[HSE06] ScTaNi4Ga2 in #187: volume per atom = 13.8 Å³/atom
[MACE-MPA-0 (machine-learned potential)] Hf2ZrN in #65: volume per atom = 17.7 Å³/atom
[PET-OMAD-S (machine-learned potential)] Al2PAs in #26: volume per atom = 21.6 Å³/atom
[HSE06+D3] nitronium nitrate (N2O5), at 1 GPa: volume per atom = 11.5 Å³/atom [lab value: N2O5 (P63/mmc) at ambient pressure: volume 11.89 Å³/atom (diffraction)]
[PBEsol] Sr2Ir2GaSi in #99: volume per atom = 22.4 Å³/atom
[r2SCAN] Ag2SeF6 in #136: volume per atom = 16.0 Å³/atom
[r2SCAN+D3(BJ)] Sr2HfIrO6 in #12: volume per atom = 12.8 Å³/atom
[r2SCAN+rVV10] hexagonal ZnTe in #186: volume per atom = 28.1 Å³/atom [lab value: volume 27.59 Å³/atom (diffraction)]
[r2SCAN+rVV10] KGaSnS4 in #2: volume per atom = 27.0 Å³/atom
[r2SCAN+rVV10] C2H2Cs2N10 in #19: volume per atom = 14.2 Å³/atom [lab value: volume 14.47 Å³/atom (200 K, diffraction)]
[r2SCAN] V3Rh4Cu in #51: volume per atom = 13.3 Å³/atom
[r2SCAN] CaF2-type UN2: volume per atom = 12.2 Å³/atom [lab value: volume 12.48 Å³/atom (diffraction)]